Computed values

alpha-silver(II) sulfate in C2/c by DFT-r2SCAN -> formation energy from the elements -1.01 eV/atom
monoclinic BeGeAsP in Cc, (010) facet, top layer GeAs, then BeP, from the bulk band edges by DFT-r2SCAN -> E_vac − E_VBM 5.29 eV
rhombohedral ordered Ge0.5Si3.5C in R3m, -2% (0001) biaxial strain by DFT-r2SCAN -> lowest q = 0 optical phonon frequency ν_opt (minus sign if imaginary) 83.54 cm^-1
MgZn2Ga2 in I4/mmm by DFT-r2SCAN -> imaginary dielectric function ε2 (interband only) at 0.5 eV 13, imaginary dielectric function ε2 (interband only) at 0.75 eV 14, imaginary dielectric function ε2 (interband only) at 1 eV 18, imaginary dielectric function ε2 (interband only) at 1.25 eV 13, imaginary dielectric function ε2 (interband only) at 1.5 eV 16, imaginary dielectric function ε2 (interband only) at 2 eV 37
rhombohedral CsSmO2 (cesium samarium oxide) in R-3m by DFT-r2SCAN (remark: doubtful: it includes the strain energy of another functional's geometry) -> formation energy from the elements -2.64 eV/atom
Ba2MgMoO6 in Fm-3m by B3LYP -> theoretical maximum gap around the Fermi energy 3.800 eV, theoretical HOMO-LUMO energy gap ΔEHL 3.800 eV; vs expt.: band gap 2.7 eV (powder, diffuse reflectance)
InAl2BiSb2 in P-4m2 by r2SCAN+rVV10 -> formation energy from the elements -0.13 eV/atom
orthorhombic Sc5Si2Bi2 in Cmce by DFT-r2SCAN -> compression modulus 73 GPa
tetragonal LaRhAl3 intermetallic in I4mm by DFT-r2SCAN -> La 5d PDOS per atom integrated over occupied states 2.1, band center ε_5d − EF of occupied La states -2.17 eV, La 4f PDOS per atom integrated over occupied states 0.2, band center ε_4f − EF of occupied La states -1.52 eV, Rh 4d PDOS per atom integrated over occupied states 8.5, band center ε_4d − EF of occupied Rh states -2.52 eV
cubic Er4Rh7Ge6 (erbium rhodium germanide) in Im-3m by DFT-r2SCAN -> Ge 4p PDOS per atom integrated over occupied states 2.8, band center ε_4p − EF of occupied Ge states -3.30 eV
SrO2 in Immm by HISS -> lowest q = 0 optical phonon frequency ν_opt (minus sign if imaginary) 198.9 cm^-1
orthorhombic CdAg2SiS4 in Pmn21, strained +3.6% in shear between [010] and [100] by PET-OMAD-S (machine-learned potential) -> lowest q = 0 optical phonon frequency ν_opt (minus sign if imaginary) 34.17 cm^-1
cubic K3P6N11 in P4132, S atom occupying a N lattice site, 12d site (0.12, 0.2, 0.45) by r2SCAN with HSE06 band edges -> zero-phonon line for hole capture in charge state -1 3.33 eV, dFC (hole capture, initial charge state -1) 1.66 eV, avg. phonon energy (h⁺ capture at q = -1) 56 meV, crossing-point barrier for nonradiative multiphonon hole capture by the center in charge state -1 0.42 eV, luminescence band maximum for radiative capture of a hole by the defect with charge -1 1.66 eV, emission FWHM at room temperature for hole capture in charge state -1 0.81 eV
FrCoS2 in Immm by r2SCAN+rVV10 -> cobalt 3d density of states at the Fermi energy per eV per cobalt atom 0.70, sulfur 3p density of states at the Fermi energy per eV per sulfur atom 0.16
monoclinic Al2Ga2GeO8 in C2/m by DFT-r2SCAN -> elastic constant C11 215 GPa, elastic constant C12 142 GPa, elastic constant C13 123 GPa, elastic constant C22 432 GPa, elastic constant C23 110 GPa, elastic constant C33 352 GPa
cubic Ta2NbIr intermetallic in Fm-3m by DFT (LDA) -> formation energy from the elements -0.39 eV/atom